Computed values

* SnTaS₂ in P6₃/mmc, neutral vacant tin site, 32-atom simulation cell, with respect to the elemental phases: DFT-PBEsol formation energy 1.0 eV
* Ta₂AgRbO₆ in Fm3̄m: DFT-r2SCAN (remark: without LO-TO splitting) highest optical phonon frequency at Γ 921 1/cm
* L12 Ag₃Mg in Pm3̄m, biaxially strained by -2.4% in the (001) plane, cell otherwise fixed: DFT-PBEsol basal-plane ρe-ph at 300 K 2.731 μΩ cm, phonon resistivity ρph parallel to c at T = 300 K 2.648 μΩ cm, total EPC strength λ 0.160, electronic mean free path ℓ at 300 K 31.96 nm
* UNbO4(OH)2 in P21: r2SCAN+rVV10 ρ 5.92 g cm⁻³, cohesive energy 6.00 eV/atom
* Mn₄Na₃Te₆ in C2/m: DFT-r2SCAN largest atomic magnetic moment 4.22 Bohr magnetons, magnetisation μ0M 0.00 T, abs(P(EF)) 0.0 %, energy advantage of parallel spin alignment over the best alternative arrangement -101 meV per magnetic atom
* Nb₂Fe₅O₁₂ in P1: r2SCAN+U (remark: the magnetic order is undecided) net magnetic moment μ 0.7 μB per atom
* AlN, (0001) in-plane biaxial strain of -1%: DFT-PBE cell volume per atom 10 Å^3/atom [experimental value: unstrained AlN (P63mc): volume = 10.43 Å³/atom (diffraction)]
* Pd(BF4)F3 in P2/c: DFT-r2SCAN ρ 3.29 g cm⁻³, energy above the convex hull of competing phases 99 meV per atom, cohesive energy 3.82 eV/atom
* CuPtLi in P3m1: DFT-PBE net magnetic moment μ 0.0 μB per atom
* VLaGe in P4/nmm: DFT-r2SCAN net magnetic moment μ 0.0 μB per atom
* poitevinite (CuSO₄·H₂O): DFT-PBE ρ 3.11 g cm⁻³, energy above the convex hull of competing phases 6 meV per atom, cohesive energy 4.02 eV/atom
* half-Heusler NiTiSi, under an applied pressure of 15 GPa: DFT-r2SCAN calculated band gap Eg 0.9 eV
* NiCoHfSi₂ in I4̄m2: SevenNet-l3i5 (machine-learned potential) cell volume per atom 14 Å^3/atom
* NiCuF₆ in P1̄: DFT-r2SCAN ΔHf -1.8 eV/atom
* ReK₃NCl₅ in P1: rev-vdW-DF2 calculated band gap Eg 0.7 eV
* SrOI₂ in R3m: at 0 K, r2SCAN largest linear electro-optic coefficient at constant strain 16.09 pm/V, clamped Pockels figure of merit n³r maximised over direction 233.2 pm/V, maximum clamped n³r/ε (ε along the applied field) 18.62 pm/V
* Y₂BNBr₂ in Cm, 2D sheet, N = 2 layers: PBE+D3(BJ) (remark: doubtful) work function φ 4.7 eV
* AuCoFeCu in Pmm2, (001) in-plane biaxial strain of -1.6%: DFT-PBE near-Fermi-level density of states (DOS, window half-width ≈ 0.2 eV) 0.603 states/eV per atom, average band velocity magnitude at EF 4.214 10⁵ m/s, spin polarization near EF -45.65 %, largest local magnetic moment (spin contribution) 2.829 Bohr magnetons, E(ε) − E(0) 0.528 meV per atom, average in-plane normal stress (+ tensile, − compressive) -0.339 GPa
* Cu3Te2Se in Pmmn: r2SCAN+rVV10 photon-energy span of the optically clear window above the lowest-lying plasmon mode 0.00 eV, width of the hyperbolic energy window 0.68 eV, chroma √(a*² + b*²) 7, lightness in CIE L*a*b* colour space 66, color coordinate a* 4, b* 6
* calcite-type MgCO₃: DFT-r2SCAN ρ 3.02 g cm⁻³, energy above the convex hull of competing phases -150 meV per atom, cohesive energy 5.78 eV/atom [experimental value: density = 3 g/cm³ (magnesite), cohesive energy = 2725 kJ/mol (standard enthalpy of atomisation)]
* SnAuMgLi in F4̄3m: DFT-r2SCAN ρ 7.71 g cm⁻³, cohesive energy 2.82 eV/atom, N(EF) 0.164 per eV per atom
* Si₅C in P3m1, boron-for-carbon substitution, 1 out of 4: GFN1-xTB (tight binding) near-Fermi-level density of states (DOS, window half-width ≈ 0.4 eV) 0.159 states/eV per atom
* MgZnAl4O8 in F-43m: DFT-PBEsol (remark: doubtful) hole eff. mass (directional harmonic avg.) 1.073 m_0
* PdB in Pnma: DFT-PBEsol cell volume per atom 10 Å^3/atom
* B2 RbBr: DFT-PBEsol cell volume per atom 34 Å^3/atom [experimental value: RbBr (Fm-3m): volume = 40.65 Å³/atom (diffraction)]
* Co₂CaSe₄ in Fd3̄m: TASK hole eff. mass (directional harmonic avg.) 1.943 m_0
* Mn3O4 in Cmmm: r2SCAN+U net magnetic moment μ 0.0 μB per atom [experimental value: Mn3O4 (spinel): saturation moment per atom = 0.264 μB (4 K)]
* TaK₃S₄ in I4̄3m: DFT-HSE06 cell volume per atom 30 Å^3/atom [experimental value: TaK3S4 (Pnma): volume = 29.71 Å³/atom (293 K, diffraction)]
* fluorite-type PtAl2 in Fm-3m: DFT-PBEsol cell volume per atom 17 Å^3/atom [experimental value: volume = 17.20 Å³/atom (diffraction)]
* NbInO₂S₂ in P2₁, biaxially strained by +1.6% in the (001) plane, cell otherwise fixed: HSE06@PBE calculated smallest direct gap 2.921 eV
* Li2PdCl6 in C2, (100) surface: r2SCAN+rVV10 surface ionisation energy I at the semilocal level 8.02 eV, surface electron affinity χ from a semilocal functional 6.53 eV
* LuMn4Ge2 in P42/mnm: DFT-r2SCAN calculated band gap Eg 0.0 eV